DFT results

When V2FeNi (P4/mmm) is calculated with r2SCAN+SOC, the orbital magnetic moment of vanadium with spins along c is -0.020 μ_B, the orbital magnetic moment of nickel with spins along c is 0.022 μ_B, the V orbital magnetic moment (spin quantization axis along a) is -0.018 μ_B and the Ni orbital magnetic moment (spin quantization axis along a) is 0.023 μ_B.

We ran r2SCAN meta-GGA on CoNi6Sn (P-6m2) and found that its heat of formation is 0.01 eV per atom.

We ran r2SCAN meta-GGA on InFe4Ti5 (P4/mmm) and found that its V/N is 14.7 Å^3/atom.

We ran GGA-PBEsol on Cd3Mg2Se5 (R3m) and found that its calculated lowest direct band-gap energy E_dir is 0.948 eV.

We ran r2SCAN meta-GGA on Cu2Ir2La3Si4 (Immm) and found that its reflectivity for light of wavelength 450 nm is 40 %, its reflectivity for light of wavelength 550 nm is 45 %, its reflectivity for light of wavelength 633 nm is 46 % and its reflectivity for light of wavelength 650 nm is 46 %.

When Mo2O3 (molybdenum sesquioxide) (R-3c) (element: Mo) is calculated with r2SCAN meta-GGA, the average screening contribution to the Mo 3d5/2 shift is 0.06 eV.

We ran r2SCAN+SOC on TlGaSe2 (thallium gallium selenide) (I4/mcm) (remark: The undoped crystal's own electrons and holes change the coefficient by 10 μV/K or more up to 10¹⁸ per cm³ at 600 K and up to 10¹⁹ at 900 K, and the second set's often at heavier doping and lower temperature too. Those values hang on the gap, and on giving electrons and holes the same relaxation time. r2SCAN usually makes a gap too narrow. HSE06 gives these bands a gap of 0.73 eV) and found that its intrinsic Saa(300 K) is 191 μV/K, its intrinsic Saa(600 K) is 128 μV/K, its intrinsic Saa(900 K) is 90 μV/K, its thermopower S (undoped, c direction, 300 K) is -975 μV/K, its thermopower S (undoped, c direction, 600 K) is -546 μV/K and its thermopower S (undoped, c direction, 900 K) is -407 μV/K.

When TaZr2Mn (Immm) is calculated with HSE06 hybrid DFT, the lowest q = 0 optical phonon frequency ν_opt (minus sign if imaginary) is 65.02 cm^-1.

We ran r2SCAN meta-GGA on AgYSrS3 (Pnma) and found that its electron band mass is 0.78 m_0.

When HoAs (holmium monoarsenide) (Fm-3m) is calculated with r2SCAN meta-GGA, the density of states at the Fermi level is 0.082 per eV per atom.

We ran GGA-PBEsol on V2Hf5Cr4Sc2Ba8As2O20 (P4/mmm) and found that its heat of formation is -2.72 eV per atom.

We ran HSE06+SOC on IrP2 (iridium diphosphide) (P2_1/c) and found that its undoped electrical conductivity over relaxation time along the best-conducting direction at 600 K is 8.7e-05 ×10¹⁸ per Ω m s, its undoped electrical conductivity over relaxation time along the best-conducting direction at 900 K is 0.0073 ×10¹⁸ per Ω m s, its second-highest principal conductivity over scattering time at 600 K without doping is 7.3e-05 ×10¹⁸ per Ω m s, its second-highest principal conductivity over scattering time at 900 K without doping is 0.0061 ×10¹⁸ per Ω m s, its smallest eigenvalue of the σ/τ tensor at zero doping and 600 K is 5.4e-05 ×10¹⁸ per Ω m s and its smallest eigenvalue of the σ/τ tensor at zero doping and 900 K is 0.0051 ×10¹⁸ per Ω m s.

We ran r2SCAN+rVV10 on BaRh (R-3m) and found that its density of states at the Fermi level is 1.09 per eV per atom.

When InRu5Sc4 (P4/mmm) is calculated with r2SCAN meta-GGA, the bulk elastic modulus is 157 GPa.

Measurements on Ag2GeS3 (Cmc21) find a volume of 22.06 Å³/atom (diffraction). We ran HSE06 hybrid DFT on Ag2GeS3 (Cc) and found that its V/N is 22.6 Å^3/atom.

When CuLa2S4 (P2_1/m) is calculated with r2SCAN meta-GGA, the density of states at the Fermi level is 0.088 per eV per atom.